Computed values

At the hybrid DFT (HSE06) level, 2H-YCuO2 shows an a of 3.522 angstrom, a lattice constant c of 11.41 angstrom, a ρ of 4.997 g/cm3, a mean nearest-neighbour (NN) spacing of 1.938 angstrom and an average distance between Y and its 6 nearest neighbours of 2.278 angstrom. Experiment gives YCuO2 (P63/mmc) a = 3.522, c = 11.42 Å (powder).